Computed values

vdW-DF-C09 gives CdTi2 (I4/mmm) (+1.6% biaxial (001) strain at constant perpendicular cell length) a theoretical band gap of 0.00 eV.

G0W0 with spin-orbit coupling gives Ca2O6SbSc (P2_1/c) a theoretical band gap of 6.70 eV.

PBE0 gives KN3 (Pnnm) a theoretical band gap of 6.50 eV.

DD-r²SCANH with spin-orbit coupling gives As2Cu3Rb3 (R-3m) a theoretical band gap of 2.45 eV.

HSE06 gives K2O4W (C2/m) a theoretical band gap of 6.20 eV.

r2SCAN predicts that lacroixite (AlFNaO4P) has a theoretical band gap of 6.63 eV.

HSE06 predicts that O5SeY2 (Cmc2_1) has a theoretical band gap of 5.41 eV.

HSE06 predicts that LiTiFeH6 (F-43m) has a theoretical band gap of 1.35 eV.

G0W0 with spin-orbit coupling predicts that I2OSr2 (Ibam) has a theoretical band gap of 5.14 eV.

Measurements on GeMgN2 (Pna21) find a band gap of 4.28 eV (film, optical transmittance). PBEsol predicts that GeMgN2 (R-3m) (+1.5% (0001) biaxial strain) has a theoretical band gap of 2.17 eV.

DD-r²SCANH with spin-orbit coupling gives InSn2Ta3O10 (P4/mmm) a theoretical band gap of 2.89 eV.

rSCAN predicts that Ag3AuCu2Sn2 (Amm2) (-0.75% (001) biaxial strain) has a theoretical band gap of 0.00 eV.

HSE06 gives LiHgB3O6 (P21) a theoretical band gap of 5.23 eV.

r2SCAN gives As6Ga2Os (P-1) a theoretical band gap of 0.38 eV.

HSE06 predicts that Cl5Cs3Na2 (P4/mmm) has a theoretical band gap of 5.84 eV.

HSE06 gives LuMg2O6Ta (Cm) a theoretical band gap of 3.92 eV.